Al$_{4}$Cd$_{3}$ZnMg$_{4}$ (P-43m, no. 215) | DFT-HSE06 | volume: 22.0 Å³/atom
MnAc$_{2}$BaS$_{5}$ (I4/mcm, no. 140) | r²SCAN+rVV10 | volume: 25.9 Å³/atom
CrGa$_{16}$Ca$_{7}$Se$_{16}$S$_{16}$ (P2, no. 3) | r²SCANh | volume: 23.9 Å³/atom
AuCoY$_{4}$ (P-1, no. 2) | DFT-r2SCAN | volume: 26.0 Å³/atom
fluorite-type palladium dihydride | PET-OMAD-S (machine-learned potential) | volume: 7.1 Å³/atom
SnCu$_{2}$Tl$_{2}$S$_{4}$ (Ibam, no. 72) | rVV10 | volume: 23.6 Å³/atom; vs expt.: volume = 22.58 Å³/atom (175 K, diffraction)
In$_{2}$ScYN$_{4}$ (P4mm, no. 99), uniaxial strain ε = -3% along [001] | DFT-r2SCAN | volume: 12.8 Å³/atom
AlGa$_{3}$P$_{2}$Sb$_{2}$ (Cmm2, no. 35), uniaxial strain ε = +3% along [001] | SevenNet-0 (machine-learned potential) | volume: 25.0 Å³/atom
Tm$_{2}$Sr$_{3}$Si$_{5}$ (P2$_{1}$/m, no. 11) | DFT-r2SCAN | volume: 24.4 Å³/atom
YAgS2 (Pmm2) | SevenNet-l3i5 (machine-learned potential) | volume: 21.2 Å³/atom
SnGa$_{2}$Au$_{2}$ (P-3m1, no. 164) | DFT (LDA) | volume: 20.0 Å³/atom
PaTmBa$_{2}$S$_{6}$ (P2$_{1}$/c, no. 14) | r²SCAN+rVV10 | volume: 27.1 Å³/atom
Ag2Au4Zn5 (P2/m) | DFT-r2SCAN | volume: 16.4 Å³/atom
CuAl2-type iron digermanide | MACE-MPA-0 (machine-learned potential) | volume: 14.6 Å³/atom
Nb4Al3 (I4/mmm) | PET-OMAD-S (machine-learned potential) | volume: 17.1 Å³/atom
AlInPAs (Cc, no. 9) | WC | volume: 24.0 Å³/atom
tetragonal zirconium oxysulfide | DFT-HSE06 | volume: 13.6 Å³/atom; vs expt.: ZrOS (P213): volume = 15.40 Å³/atom (diffraction)
SrCu2Ge2 (I4/mmm) | DFT-r2SCAN | volume: 18.4 Å³/atom
B2 AlIr (Pm-3m, no. 221) | vdW-DF2 | volume: 14.5 Å³/atom
GaAgMgSe$_{3}$ (Cm, no. 8) | PET-MAD-S 1.6 (machine-learned potential) | volume: 25.4 Å³/atom
Ga2Al5P4Sb3 (R3m) | DFT-PBEsol | volume: 23.8 Å³/atom
ThLa$_{3}$As$_{4}$ (Cmmm, no. 65) | DFT-r2SCAN | volume: 29.0 Å³/atom
FeZnCa$_{2}$O$_{6}$ (R-3, no. 148) | r²SCAN+U | volume: 10.8 Å³/atom
MoWTa$_{14}$ (P4/mmm, no. 123) | DFT-r2SCAN | volume: 17.7 Å³/atom